Computed values

Task: estimate the DFT (PBEsol) result for Pt$_2$Ga (P6$_3$/mmc).
Answer: mean atomic volume 14.8 Å³/atom
In the lab, Pt2Ga (Pmma) shows a volume of 14.67 Å³/atom (diffraction).

Task: estimate the r2SCAN meta-GGA result for LaY$_5$In$_6$ (Immm).
Answer: width of the energy range where the principal components of Re ε differ in sign 0.00 eV and absorptive part ε$_2$ of the interband dielectric function averaged from 800 to 2500 nm 33

Q: What does r2SCAN meta-GGA give for Ti$_3$Mn$_2$ (P4/mmm)?
A: The orbital-resolved DOS at E$_F$ for Ti 3d (eV⁻¹ per Ti atom) is 0.83 and the orbital-resolved DOS at E$_F$ for Mn 3d (eV⁻¹ per Mn atom) is 0.89.

Q: What does r2SCAN meta-GGA give for Ag$_3$CrS$_4$ (Pmn2$_1$)?
A: The mean atoms-in-molecules (AIM) basin volume for Ag is 21.1 Å^3, the mean atoms-in-molecules (AIM) basin volume for Cr is 10.5 Å^3 and the mean atoms-in-molecules (AIM) basin volume for S is 25.0 Å^3.